According to r²SCAN+U, Br6KVW in P312 has a volumetric mass density of 4.24 g/cm3.

At the LDA level, tetragonal yttrium dicarbide in I4/mmm (+2.25% shear strain between [001] and [100]) shows a theoretical bandgap of 0.0 eV. In the lab, unstrained YC2 (I4/mmm) shows a band gap of 0 eV (a metal, no gap).

According to LDA, CuAu-ordered AlGaN2 has an effective mass of electrons of 0.29 m0.

According to r²SCAN+rVV10, I9Y in R-3c has a volumetric mass density of 4.53 g/cm3 and a crystal binding energy relative to isolated atoms of 2.29 eV atom⁻¹.